First-principles data

Task: estimate the r2SCAN+rVV10 result for NpTeCl$_{9}$ in P$\bar{1}$.
Answer: volume 28.8 Å³/atom

Q: What does SevenNet-l3i5 (machine-learned potential) give for MnZn in P4/mmm?
A: The volume is 13.6 Å³/atom.
In the lab, MnZn (Pm-3m) shows a volume of 14.47 Å³/atom (diffraction).

Q: What does DFT-HSE06 give for Ti6PdSb in Pm-3?
A: The volume is 16.7 Å³/atom.

Q: What does DFT-r2SCAN give for TiRhAu in Imm2?
A: The volume is 15.7 Å³/atom.

Q: What does DFT-PBEsol give for zircon-type HfSiO$_{4}$ (uniaxial [110] strain of -2%)?
A: The volume is 10.7 Å³/atom.
Experiment gives unstrained HfSiO4 (I41/amd) a volume of 10.73 Å³/atom (diffraction).

Task: estimate the DFT-r2SCAN result for SrCuAu$_{11}$ in C2/m.
Answer: volume 18.8 Å³/atom

Q: What does DFT-r2SCAN give for Ca$_{5}$Ti$_{4}$O$_{13}$ in Cmc2$_{1}$?
A: The volume is 11.5 Å³/atom.

Q: What does DFT-r2SCAN give for Tb$_{2}$Co$_{7}$B$_{3}$ in P6/mmm?
A: The volume is 11.5 Å³/atom.

Task: estimate the DFT-r2SCAN result for PdZnO$_{2}$ in R$\bar{3}$m.
Answer: volume 11.5 Å³/atom

Task: estimate the DFT-PBEsol result for KRhS$_{2}$ in R$\bar{3}$m.
Answer: volume 23.1 Å³/atom

Q: What does DFT-PBEsol give for Ca$_{4}$Mn$_{3}$Zn in Pmm2 (under 1.5 GPa pressure)?
A: The volume is 23.9 Å³/atom.

Task: estimate the PBE0 result for NaAg3Br3I in P4/mmm.
Answer: volume 26.5 Å³/atom